Simulation summary

Au2CuSn in Fm-3m was studied in PET-OMat-S (machine-learned potential), where its volume equals 18.3 Å³/atom.

Within r2SCAN, Ca2 Sr1 Zn2 in Cmmm is found to have a volume of 31.8 Å³/atom.

Within r2SCAN, Cd1 Ga2 Se4 in P-42m is found to have a volume of 26.1 Å³/atom. Experimentally, Cd1 Ga2 Se4 (I-4) has a volume of 25.28 Å³/atom (diffraction).

Within PBEsol, Rh1 Ti8 in I4/mmm (P = 12 GPa) is found to have a volume of 14.6 Å³/atom.

Within HSE06, Ag2 Ga1 In1 O4 in P-3m1 is found to have a volume of 13.4 Å³/atom.

Within r2SCAN, Ge4 Ni3 Ru1 Y2 in P-4m2 is found to have a volume of 16.1 Å³/atom.

Cr1 Pd1 Se4 in Imma was studied in r2SCAN, where its volume equals 21.8 Å³/atom.

Within r2SCAN, Ga2 O5 Zr1 in C2/c is found to have a volume of 12.5 Å³/atom.

orthorhombic Co2Si was studied in PBE+D3, where its volume equals 10.3 Å³/atom. Experimentally, it has a volume of 10.89 Å³/atom (diffraction).

Ga5 N2 Sb3 in Cm was studied in r2SCAN, where its volume equals 20.6 Å³/atom.

Co2 P2 Rb1 in I4/mmm was studied in HSE06, where its volume equals 18.2 Å³/atom.

cubic AlSb ((111)-plane biaxial strain: +1%) was studied in r2SCAN, where its volume equals 30.0 Å³/atom. Experimentally, unstrained AlSb (F-43m) has a volume of 28.86 Å³/atom (diffraction).

Within r2SCAN+rVV10, Ir2 Mo1 O7 in Cmc21 is found to have a volume of 11.1 Å³/atom.

TaAg2Cu in P4/mmm was studied in PBEsol, where its volume equals 15.4 Å³/atom.

CaFeSb2 in P4/nmm (at 3 GPa) was studied in PBEsol, where its volume equals 21.5 Å³/atom.

Pt1 S2 in P63mc ((0001)-plane biaxial strain: +1.6%) was studied in r2SCAN+rVV10, where its volume equals 19.5 Å³/atom. In the lab, unstrained Pt1 S2 (P-3m1) shows a volume of 18.26 Å³/atom (diffraction).